Calculated properties

| compound | space group | experiment | theory | compression modulus [GPa] |
|---|---|---|---|---|
| C14H15BrO | P21, no. 4 | - | r2SCAN+rVV10 | 13 |
| CaBi2O4 | C2/m | - | r2SCAN+rVV10 | 56 |
| ScV4Si3 | Amm2 | - | r2SCAN | 134 |
| Al5As2Sb3 | I-4m2 | - | PBEsol | 60 |
| CsSCN | Pnma, no. 62 | bulk modulus 13.2 GPa (adiabatic) | r2SCAN+rVV10 | 16 |
| NbZn2 | I4/mmm | - | PET-OMat-S (machine-learned potential) | 118 |
| CaTe | P63/mmc | CaTe (rock-salt, Fm-3m): bulk modulus 42 GPa | r2SCAN | 31 |
| CH2N4O | P41212, no. 92 | - | r2SCAN+rVV10 | 15 |